DFT results

CSi2 [P3m1] | PET-MAD-S 1.6 (machine-learned potential) | E_f 0.2 eV atom⁻¹
PbCd₃SeTe₃ [R3m] | SCAN+rVV10 (remark: doubtful: it includes the strain energy of another functional's geometry) | E_f -0.4 eV atom⁻¹
ScCdSn [I4/mmm] | r²SCAN+rVV10 | E_f -0.5 eV atom⁻¹
InHfPSe₆ [P2₁/m] | r²SCAN+rVV10 | E_f -0.7 eV atom⁻¹
LaRhSn₂ [Cmcm] | BEEF-vdW (remark: doubtful: it includes the strain energy of another functional's geometry) | E_f -0.7 eV atom⁻¹
PdIn₂F₅ [P4/mmm] | WC (remark: doubtful: it includes the strain energy of another functional's geometry) | E_f -1.4 eV atom⁻¹
ZnAl₂Te₂Se₂ [C2] | r²SCAN+rVV10 | E_f -0.7 eV atom⁻¹
Cu₂Sb [P4/nmm], ISPIN = 1 | r²SCAN+rVV10 | E_f 0.0 eV atom⁻¹ [experimental value: Cu2Sb (P4/nmm): formation enthalpy -12 kJ/mol (thermochemical compilation)]
HfRhAs [Pnma] | r2SCAN | E_f -1.1 eV atom⁻¹
Fe₁₀O₉F₁₁ [Pm] | r²SCAN+U | E_f -2.1 eV atom⁻¹
NbSBr₃ [C2/c] | r²SCAN+rVV10 | E_f -1.0 eV atom⁻¹
CaInAuAl [Cmc2₁] | PBEsol | E_f -0.6 eV atom⁻¹